PBEsol run on CaRh2Si2 (I4/mmm) finished: calculated density = 6.15 g/cm³, E_compound − E_competing phases = -101 meV/atom, density of states at the Fermi level = 0.30 per eV per atom
HSE06 run on monoclinic Mg2TaN3 (C2/c), +1.5% uniaxial strain along [010] finished: lattice parameter a = 9.420 Å, b-axis lattice constant = 6.245 Å, lattice parameter c = 5.648 Å, calculated density = 6.131 g/cm³, mean nearest-neighbour distance = 2.010 Å, minimum first-shell distance around N = 1.921 Å
HSE06 run on tetragonal Ca4Mg4Si3Ge (I4mm) finished: computed lowest direct band-gap energy E_dir = 0.504 eV
AM05 run on tetragonal FePd2Au (P4/mmm), spins 120° spiral finished: magnetization M = 0.00 μB per atom
r2SCAN run on Li2AgCl3 (Fdd2) finished: me* = 0.50 m_0
r2SCAN+U shifted to the HSE06 gap run on triclinic CoCrPaO6 (P-1) finished: computed absorption onset relative to the band gap = 0.13 eV, optical absorption edge at 10 μm⁻¹ (direct transitions only) = 2.98 eV, direct absorption coefficient at 589 nm = 0.00 per μm, ideal solar cell efficiency for a 0.5 μm thick absorber with direct absorption only = 16.6 %
r2SCAN run on C40 TaSi2 finished: CIELAB lightness = 76, a* = -2, b* (CIELAB color) = -3, CIE 1976 a,b chroma = 4
r2SCAN+rVV10 run on Fr2KInCl6 (Fm-3m) finished: volume = 32.4 Å³/atom
rev-vdW-DF2 run on rhombohedral MoVS4 (R3m) finished: ΔHf = -1.04 eV atom⁻¹
r2SCAN+rVV10 with HSE06 band edges run on cubic HgCd7Te8 (F-43m), Cd antisite on the Hg site, in the growth that favours it most finished: charge-state 0 formation energy (EF at the VB maximum) = -0.02 eV
r2SCAN+rVV10 run on orthorhombic BaI2(101) deposited on monoclinic Ag2ZnSiO4(010) finished: work per unit area to separate the interface into two free surfaces = 0.764 J/m², shortest nearest-neighbour distance across the interface = 2.63 Å, interfacial dipole shift = -0.199 eV
HSE06+D3 run on rhombohedral InS (R-3m), +1.5% shear strain between [11-20] and [0001] finished: mean nearest-neighbour distance = 2.516 Å, minimum first-shell distance around S = 2.516 Å, first-shell S bond distance (max.) = 2.517 Å
SevenNet-0 (machine-learned potential) run on cubic Rb3CrH6 (Fm-3m) finished: volume = 17.5 Å³/atom
HSE06+D3 run on skippenite (Bi2TeSe2) (R-3m) finished: computed Eg^dir = 1.04 eV, computed band gap including spin-orbit coupling = 0.11 eV, calculated density = 8.07 g/cm³ [observed: density 7.94 g/cm³ (skippenite, calculated from X-ray cell); Bi2TeSe2 (alloy, R-3m): band gap 0.25 eV (ARPES at 10-80 K)]
r2SCAN+U+rVV10 shifted to the HSE06 gap run on trigonal CsCrVI6 (P312) finished: computed absorption onset relative to the band gap = 0.03 eV, optical absorption edge at 10 μm⁻¹ (direct transitions only) = 2.49 eV, direct absorption coefficient at 589 nm = 1.2 per μm, ideal solar cell efficiency for a 0.5 μm thick absorber with direct absorption only = 22.9 %
r2SCAN + spin-orbit coupling run on monoclinic SbPO4 (P21/m), p-type carriers finished: thermopower S with 1e+18 carriers/cm³ at 300 K = 568 μV/K, thermopower S with 1e+19 carriers/cm³ at 300 K = 371 μV/K, thermopower S with 1e+20 carriers/cm³ at 300 K = 184 μV/K, thermopower S with 1e+21 carriers/cm³ at 300 K = 63 μV/K